Measured properties

By experiment, one obtains for GaSe (β, hexagonal, P63/mmc, Z = 4) a unit-cell volume of 193 Å³. Measurements on Tl (α, hcp, P63/mmc, 2 atoms per cell) yield a unit-cell volume of 57.14 Å³. By experiment, one obtains for C4HCl2O2 (P21/c, Z = 4, 296 K, diffraction) a unit-cell volume of 525.5 Å³. Measurements on MoC3OS2Cl7 (Pc, Z = 2, diffraction) yield a unit-cell volume of 654.9 Å³. By experiment, one obtains for Sc2Fe3Ge (MgZn2 type, P63/mmc, Z = 2) a unit-cell volume of 176.4 Å³. By experiment, one obtains for Pm2O3 (hexagonal A-type, P-3m1, Z = 1) a unit-cell volume of 74.54 Å³. Measurements on TaN (ε, hexagonal, P-62m, 6 atoms per cell) yield a unit-cell volume of 67.82 Å³. Measurements on Pd3Ta (D022, I4/mmm, 8 atoms per cell) yield a unit-cell volume of 120.1 Å³. By experiment, one obtains for HfSe2 (1T, P-3m1, 3 atoms per cell) a unit-cell volume of 74.38 Å³. By experiment, one obtains for C7H7ClO4 (P-1, 38 atoms per cell, 120 K, diffraction) a unit-cell volume of 393.7 Å³. By experiment, one obtains for SmI3 (BiI3 type, R-3, hexagonal axes, 24 atoms per cell, X-ray powder diffraction) a unit-cell volume of 1042 Å³. By experiment, one obtains for Fe8N (I4/mmm, Z = 2) a unit-cell volume of 206.5 Å³. Measurements on KIn9Co2 (P6/mmm, 12 atoms per cell, 293 K, diffraction) yield a unit-cell volume of 283.6 Å³. Measurements on C4H5 (P21/c, 72 atoms per cell, 160 K, diffraction) yield a unit-cell volume of 661.1 Å³. By experiment, one obtains for K2YF5 (Pnma, Z = 4, 293 K, diffraction) a unit-cell volume of 518.3 Å³. By experiment, one obtains for P3N5 (Imm2, Z = 2, diffraction) a unit-cell volume of 148 Å³. Measurements on Cs2ZnCl4 (orthorhombic, Pnma, Z = 4, 300 K, Pnma setting, powder XRD refinement) yield a unit-cell volume of 940.1 Å³. Measurements on MgH2 (β, rutile type, P42/mnm, 6 atoms per cell) yield a unit-cell volume of 61.8 Å³. By experiment, one obtains for C10H7Br3N2O (P-1, Z = 2, 93 K, diffraction) a unit-cell volume of 581.3 Å³. Measurements on HoGa2 (P6/mmm, Z = 1, diffraction) yield a unit-cell volume of 61.54 Å³. By experiment, one obtains for Sb2Te (P-3m1, Z = 3) a unit-cell volume of 275 Å³. Measurements on Y2CBr2 (R-3m, hexagonal axes, 15 atoms per cell) yield a unit-cell volume of 355.6 Å³. Measurements on Al3U (cP4, Pm-3m, Z = 1) yield a unit-cell volume of 78.95 Å³. Measurements on NiSb (NiAs type, P63/mmc, 4 atoms per cell) yield a unit-cell volume of 69.52 Å³. Measurements on Nb4GaSe8 (F-43m, 52 atoms per cell, 300 K, synchrotron powder X-ray diffraction at ambient pressure) yield a unit-cell volume of 1131 Å³. By experiment, one obtains for GaMo3 (Pm-3n, 8 atoms per cell, 45 K, diffraction) a unit-cell volume of 120.4 Å³. Measurements on Gd3S4 (I-43d, Z = 4, polycrystal, 295 K, powder X-ray diffraction) yield a unit-cell volume of 586.4 Å³. By experiment, one obtains for NiSe (millerite type, R3m, hexagonal axes, Z = 9) a unit-cell volume of 289.1 Å³. Measurements on C16H15NOS (P1, Z = 1, 90 K, diffraction) yield a unit-cell volume of 321.9 Å³. Measurements on NbPt2 (Immm, Z = 2, diffraction) yield a unit-cell volume of 93.61 Å³. By experiment, one obtains for Ba2CrO4 (Pnma, Z = 4, powder diffraction) a unit-cell volume of 472 Å³. Measurements on CdGa2Se4 (defect chalcopyrite, I-4, 14 atoms per cell, 298 K) yield a unit-cell volume of 351.3 Å³.